Measured properties

Experiments find that Ta2C (Mo2C type, pseudohexagonal, P-3m1, 3 atoms per cell) has a cell volume V of 41 Å³.
Experiments find that Eu2SiO4 (Pnma, Z = 4, diffraction) has a cell volume V of 395 Å³.